Simulation summary

PET-MAD-S 1.6 (machine-learned potential) run on NaCdAs (P-6m2) finished: average volume per atom = 26 Å³/atom; vs experiment: NaCdAs (Pnma): volume = 22.71 Å³/atom (diffraction)
r2SCAN+rVV10 run on Ba2Bi3 (Immm) finished: interband ε2 at 0.5 eV = 5.9, interband ε2 at 0.75 eV = 4.9, interband ε2 at 1 eV = 8.8, interband ε2 at 1.25 eV = 12, interband ε2 at 1.5 eV = 17, interband ε2 at 2 eV = 14
r2SCAN+rVV10 run on BiTe4Y5 (Immm) finished: L* = 52, a* value = -1, b* (CIELAB color) = -8, metric chroma C*ab = 8
r2SCAN run on AuBaLaSi3 (Fmmm) finished: calculated E_gap with SO coupling = 0.00 eV
r2SCAN run on HfMgZn4 (P6/mmm) finished: avg. Im ε_inter for λ from 800 to 2500 nm = 13
rev-vdW-DF2 run on GeSn2Zn3O6 (P4mm) finished: average volume per atom = 15 Å³/atom
r2SCAN run on Cl2K5NaO12S4 (P4/mnc) (remark: has imaginary modes) finished: high-frequency dielectric constant ε∞ = 2.34, optical refractive index = 1.53, birefringence = 0.017, reflectance in the transparent region below the gap = 0.044, electronic polarizability αe = 30.8 Å³ per formula unit, highest polar LO phonon frequency = 1272 cm-1
r2SCAN run on AsCuGa2Se2 (Cmc2_1) finished: K0 = 64 GPa
PBEsol run on SnHg2ZnS4 (I-42m) (remark: doubtful: the cell is unstable against strain in DFT) finished: stiffness matrix element C11 = 73.44 GPa, stiffness matrix element C12 = 57.63 GPa, stiffness matrix element C13 = 50.39 GPa, stiffness matrix element C33 = 55.89 GPa, stiffness matrix element C44 = 0.19 GPa
r2SCAN run on Ti2MnGa (P4/mmm) finished: ħω_p (intraband, unscreened) = 2.62 eV, minimum unscreened plasma energy over polarizations = 2.57 eV, lowest volume plasmon energy Ep = 15.81 eV, total solar absorptance of an opaque surface = 45 %, luminous transmittance T_lum for a 10 nm thin film = 13 %, width of the hyperbolic frequency range = 0.00 eV
r2SCAN run on V2SiO7 (Pa-3) finished: mean net atomic charge of V from Bader analysis = 2.34 e, mean net atomic charge of Si from Bader analysis = 3.37 e, mean net atomic charge of O from Bader analysis = -1.15 e
r2SCAN with HSE06 band edges run on strontium nitrate (Pa-3), V(O) finished: no. of unpaired electrons for defect charge +1 = 1, no. of unpaired electrons for defect charge 0 = 0.00
r2SCAN+rVV10 run on film of SiO2 (110) [I-42d] on orthorhombic CaCl2 (010) finished: separation work = 0.53 J/m2, d_min (film–substrate) = 2.05 angstrom, interface dipole Δ = -0.15 eV
PBEsol run on TiPdIn (Cmcm), on the lattice of HfPdIn finished: density of states within about 0.2 eV of the Fermi energy = 0.919 states/eV per atom, spin polarization ratio near the Fermi energy = -2.41 %, largest single-site spin moment (m_max) = 0.124 μ_B, unscreened plasma energy averaged over polarisation directions = 3.053 eV, ρ0λ averaged over transport directions = 15.38 10⁻¹⁶ Ω m²
r2SCAN run on zinc-blende ZnS, interstitial N diffusion, q = +1, unpaired electrons: 2 (remark: If the spin changes on the way, to 0 unpaired electrons, the barrier in r2SCAN could be as low as 1.32 eV; If the spin changes on the way, to 0 unpaired electrons, the barrier in HSE06 could be as low as 1.35 eV; In r2SCAN, in the smaller cell, this record's own spin lies at only 1.59 eV at the highest saddle of the path with 0 unpaired electrons) finished: migration energy (Em) for three-dimensional transport = 1.92 eV
r2SCAN run on YMoRu (Imma) finished: rigidity modulus = 38.0 GPa, Young's modulus E = 106 GPa, negative ratio of transverse to axial strain = 0.39, mass density = 8.49 g/cm3, bulk modulus (K) = 163 GPa, A^U = 0.95
mBJ run on CdMg2S4Zn (R3m) finished: hole effective mass (harmonic mean over directions) = 0.787 mₑ
r2SCAN shifted to the HSE06 gap run on ClK2O2 (I4/mmm) finished: ordinary refractive index at 589 nm = 1.51, refractive index along the c axis at 589 nm = 1.63
r2SCAN run on Ra2PrBiO6 (R-3) (remark: 4f levels left out) finished: energy above the convex hull = 0.0 meV per atom, mass density = 8.54 g/cm3, formation energy with SOC = -2.465 eV atom⁻¹
HSE06 run on O7Rb4Si2Zn (P-1) finished: calculated smallest direct gap = 4.39 eV, calculated E_gap with SO coupling = 4.25 eV
r2SCAN run on RhCu2Zn6 (C2/m) finished: interband ε2 at 0.5 eV = 102, interband ε2 at 0.75 eV = 58, interband ε2 at 1 eV = 35, interband ε2 at 1.25 eV = 22, interband ε2 at 1.5 eV = 19, interband ε2 at 2 eV = 19
HSE06 run on PTe3Zr3 (P2_1/m) finished: calculated Eg = 0.0 eV
r2SCAN+U run on Li4Nb2Ni3O16Sn3 (Cm) finished: net magnetization = 0.0 μB per atom
r2SCAN+rVV10 shifted to the HSE06 gap run on Na2PaTe4Tl (P2/m) finished: calculated energy difference ΔE (absorption onset minus band gap) = 0.60 eV, energy at which direct absorption first reaches 10 per micrometre = 2.06 eV, coefficient of direct absorption for 589 nm light = 11 per μm, ideal solar cell efficiency η (thickness L = 0.5 μm, direct absorption) = 16.9 %
r2SCAN with HSE06 band edges run on FNa5O16Pr4Si4 (I-4), Zr(Pr) (remark: further charges may be stable) finished: non-4f unpaired-electron count for net charge +1 = 0.00, non-4f unpaired-electron count for net charge 0 = 1
r2SCAN+U run on CaFeSi4O10 (P4/ncc) finished: average volume per atom = 13 Å³/atom
HSE06 run on CsMnH3 (P63/mmc) finished: calculated smallest direct gap = 2.41 eV
r2SCAN run on NbRu3 (I4/mmm) finished: absorption cross section per unit volume of a small sphere in water from 400 to 700 nm = 8.4 μm²/μm³, absorption cross section per unit volume of a small sphere in water from 700 to 1350 nm = 2.6 μm²/μm³
r2SCAN run on vanadium monosulfide (Cmcm), (021) surface plane, terminated by half a plane of S over half a plane of V, half a plane of S and V finished: calculated energy gap at the surface = 0.35 eV
r2SCAN+D3(BJ) run on Ge3AsP2 (C2/m), sheet, 2 layers finished: cleaving energy = 0.4 J/m2
mBJ run on B3 beryllium telluride, +1.6% equibiaxial strain in (111) finished: calculated direct gap Eg,dir = 4.039 eV; vs experiment: unstrained BeTe (F-43m): smallest direct gap = 4.1 eV (298 K)
r2SCAN run on VNi12Si3 (P4/mmm) finished: ωp = 2.03 eV, square root of the mean-square Fermi velocity = 2.39 ×10⁵ m/s, ρλ = 30.0 ×10⁻¹⁶ Ω m², min. plasma freq. = 1.25 eV, maximum Drude plasma frequency = 2.32 eV, resistivity × MFP along the best axis = 22.7 ×10⁻¹⁶ Ω m²